V2Sr3O8 (space group R-3m), biaxial ε∥ = +1.5%, (10-10) plane; r2SCAN; lattice constant a: 5.571 Å; unit-cell parameter c: 20.42 Å; density: 4.408 g/cm^3; mean nearest-neighbour distance: 1.892 Å; shortest V–neighbor distance in the first coordination shell: 1.698 Å; distance from vanadium to the furthest atom in its first coordination sphere: 1.717 Å; vs observed: unstrained V2Sr3O8 (R-3m): a = 5.619, c = 20.105 Å (powder, 295 K, combined X-ray and neutron Rietveld refinement)
RuMgY2 (space group P4/mmm); r2SCAN; E_f: -0.28 eV atom⁻¹
Mg2SrBa3Te2O12 (space group R3m); r2SCAN (remark: signs depend on the cell's orientation); piezoelectric constant d15: 0.8 pC/N; piezoelectric constant d22: 0.7 pC/N; piezoelectric constant d31: 0.4 pC/N; piezoelectric constant d33: -0.6 pC/N
Cu3Se2O6Cl2 (space group P-1); r2SCAN; C44: 8.9 GPa; C55: 27.1 GPa; C66: 11.3 GPa; C14: 4.2 GPa; C15: -13.5 GPa; C16: 0.2 GPa
Fm-3m Au(111) on P63mc CdSe(0001)A; r2SCAN+rVV10; shortest interatomic distance across the interface: 2.49 Å; potential step due to the interface dipole: -0.0699 eV
Al2CuAgO4 (space group P-6m2), biaxial ε∥ = -0.5%, (0001) plane; r2SCAN; lowest ω_opt(Γ) (< 0 if imaginary): 62.52 cm⁻¹; κl,avg (300 K): 43.45 W/(m K); κ_lat ⊥ c at room temperature: 48.89 W/(m K); lattice thermal conductivity in the c direction at room temperature: 32.56 W/(m K); mean κ_lat of the monoisotopic crystal at room temperature: 43.99 W/(m K)
Fe3MnHf2 (space group R-3m); HISS; magnetic moment per atom: 1.23 μB per atom
MoTe2 monolayer contacted by W (100); r2SCAN+rVV10 (remark: the sheet didn't stay whole); Wad (unrelaxed): 2.21 J m-2; interlayer spacing at the contact: 2.40 Å; contact work function: 4.21 eV; vacuum level shift on adding the 2D layer: 0.0886 eV
spinel MgY2Se4, conduction-band electrons; r2SCAN with spin–orbit coupling; highest power factor normalised by the relaxation time at 600 K with a Seebeck coefficient of magnitude no less than 100 microvolts per K: 6.8 ×10¹⁰ W/(m K² s); highest power factor normalised by the relaxation time at 900 K with a Seebeck coefficient of magnitude no less than 100 microvolts per K: 15 ×10¹⁰ W/(m K² s)
Cu2PtFe (space group I-4m2); PBEsol (remark: without LO-TO splitting); top zone-centre optical mode: 248 cm⁻¹
CoWB (space group P21/m); r2SCAN; electronic density of states N(EF) with SO coupling: 0.45 per eV per atom; cohesive energy including spin-orbit coupling: 6.45 eV atom⁻¹
Ti4TaAl3 (space group P4/mmm); r2SCAN; magnetic moment per atom: 0.00 μB per atom
Tl2AgUBr8 (space group P2/m); r2SCAN+U shifted to the HSE06 gap; refractive index nb at 589 nm: 2.18; RI at 589 nm (34° from the c axis): 2.06; RI at 589 nm (vibration direction 40° from a): 2.22
CsSr2PaS5 (space group Immm); r2SCAN+rVV10; calculated Eg^dir: 1.75 eV; calculated energy gap including spin-orbit interaction: 1.58 eV
Sc2Pd4GaSi (space group Amm2); r2SCAN; ratio of absorption cross-section to particle volume for a small sphere suspended in water at wavelengths of 400 to 700 nm: 17 μm²/μm³; ratio of absorption cross-section to particle volume for a small sphere suspended in water at wavelengths of 700 to 1350 nm: 5.2 μm²/μm³
Ti5BaO11 (space group P21/c), O_i, in the growth environment that most promotes this defect; r2SCAN with HSE06 band edges (remark: further charges may be stable); ΔHf (EF = E_VBM + Eg/2): 2.29 eV